Calculated properties

La2YZrO [P4/mmm] by r2SCAN+rVV10 → absorption of a small sphere in water (400 to 700 nm) 19 μm²/μm³, absorption of a small sphere in water (700 to 1350 nm) 4.1 μm²/μm³
TiCu2Zn [P4/mmm] by DFT (r2SCAN) → volume 13.3 Å³ per atom
Nd2AlO3N [I4mm] by DFT (r2SCAN) → bulk modulus 191 GPa
CaGa2SnO6 [R3] by DFT (r2SCAN) → bulk over shear modulus 2.33, longitudinal sound speed 6.65 km/s, transverse sound speed 3.48 km/s, mean sound speed 3.89 km/s, Debye temperature 518 K, minimum lattice thermal conductivity 1.5 W/(m K)
trigonal AlAsO4(01-12)/orthorhombic ScAlN2(110) [wurtzite (10-10)] heterostructure by r2SCAN+rVV10 with HSE06 band edges → valence offset (film less substrate) -3.50 eV, conduction offset (film less substrate) -1.48 eV
M'-LuTaO4 [P2/c], electron carriers by r2SCAN + spin-orbit coupling → Seebeck coefficient at 600 K (doping 1e+18 per cm³) -750 μV/K, Seebeck coefficient at 600 K (doping 1e+19 per cm³) -552 μV/K, Seebeck coefficient at 600 K (doping 1e+20 per cm³) -355 μV/K, Seebeck coefficient at 600 K (doping 1e+21 per cm³) -168 μV/K
SrRhIr2Ga4 [R-3m] by DFT (r2SCAN) → unscreened plasma energy of free electrons 3.64 eV, least unscreened plasma energy over polarisations 1.91 eV, lowest plasmon 16.23 eV, sunlight absorbed by an opaque piece 46 %, daylight through a 10 nm film 26 %, width of hyperbolic range 0.00 eV
Pd9AgAl2 [P4/mmm] by DFT (r2SCAN) → interband ε2 (0.5 eV) 121, interband ε2 (0.75 eV) 69, interband ε2 (1 eV) 37, interband ε2 (1.25 eV) 27, interband ε2 (1.5 eV) 25, interband ε2 (2 eV) 20
Te2Br [Cm] by r2SCAN+rVV10 shifted to the HSE06 gap → refractive index at long wavelengths 3.81, electronic permittivity 14.5, refractive index at 589 nm 4.47, birefringence at long wavelengths 1.303, birefringence at 589 nm 1.673, onset of direct absorption at 1 per μm 1.13 eV
TiPtS4 [P2/m], 1.5 GPa by r2SCAN+D3(BJ) → volume 18.4 Å³ per atom
RuTeSe [Fdd2] by DFT (r2SCAN) → field gradient Vzz (Ru) -6.79 ×10²¹ V/m², field gradient's asymmetry (Ru) 0.58, quadrupole coupling size (Ru) 75.6 MHz, highest NQR line (Ru) 21.4 MHz, field gradient Vzz (Te) 36.3 ×10²¹ V/m², field gradient's asymmetry (Te) 0.43
Th3P2N2 [I213] by DFT (r2SCAN) → volume 19.3 Å³ per atom
MnNi5 [P4/mmm] by DFT (r2SCAN) → net magnetic moment 0.02 μB per atom
TiV2B4 [Immm] by DFT (r2SCAN) → volume 8.8 Å³ per atom
Lu2PtAl [Amm2] by DFT (PBEsol) → lowest optical phonon at the zone centre (negative if imaginary) 75.47 cm⁻¹
tetragonal CaGeN2(001)/monoclinic InGa3N4(010) [wurtzite (11-20)] interface by r2SCAN+rVV10 → work of separation 3.06 J/m², shortest distance across 1.89 Å, interface dipole -1.85 eV
Ca2MgAs2 [Cmc2_1] by HSE06 + spin-orbit coupling → undoped Seebeck coefficient (a, 900 K) -831 μV/K
MgZr2N [C2/m] by DFT (PBEsol) → formation energy -0.99 eV per atom
CsSbH2Cl8 [P-1], Cs vacancy by r2SCAN+rVV10 with HSE06 band edges (remark: further charges may be stable) → unpaired electrons (charge 0) 1, unpaired electrons (charge -1) 0.00
SrTaF7 [P2_1/m] by DFT (r2SCAN) → formation energy -3.83 eV per atom
MnAl [Pm-3m], +1.6% (110) biaxial strain, out-of-plane dimension fixed by DFT (LDA) → lowest optical phonon at the zone centre (negative if imaginary) 323.5 cm⁻¹
Hf7TiO16 [P1] by DFT (r2SCAN) → shear modulus 102 GPa, Young's modulus 252 GPa, Poisson ratio 0.24, density 9.78 g/cm³, hydrostatic bulk modulus 147 GPa, universal anisotropy index 0.85
MnNi6Ga5 [Cmmm] by DFT (r2SCAN) → mean Bader basin volume (Mn) 10.7 Å³, mean Bader basin volume (Ni) 12.2 Å³, mean Bader basin volume (Ga) 12.0 Å³
CrNi2Si3 [Pmc2_1] by DFT (r2SCAN) → elastic constant (C44) 100 GPa, elastic constant (C55) 162 GPa, elastic constant (C66) 151 GPa
Ba2Zn4Ga3Si [P-4m2] by DFT (r2SCAN) → formation energy -0.34 eV per atom
HgCdZnSe3 [Imm2] by HLE17 → mean electron effective mass 0.10 electron masses
VIr4Pd3 [I4/mmm], lattice fixed to that of VIr4Ni3 by DFT (r2SCAN) → bulk modulus 487 GPa
Mg14CoFeO16 [Pmmm] by r2SCAN+U → largest spin moment within a sphere 3.42 μB
Zr3N2 [R-3m] by DFT (r2SCAN) (remark: without LO-TO splitting) → highest zone-center phonon frequency 481 cm⁻¹
ZrAsTe [Immm] by r2SCAN+rVV10 → shear modulus 47 GPa, Young's modulus 116 GPa
Sc3MgSi [Amm2] by DFT (r2SCAN) (remark: the magnetic order is undecided) → largest atomic moment 0.50 μB, magnetisation 0.23 T, size of the spin polarisation at Fermi level 11 %, lead of parallel spins over the best other order -1 meV per magnetic atom
Co2B [C2/m] by hybrid DFT (HSE06) → net magnetic moment 1.14 μB per atom [experiment: Co2B (I4/mcm): net moment = 0.54 μB/atom (at a low temperature, by magnetometry, on a single crystal)]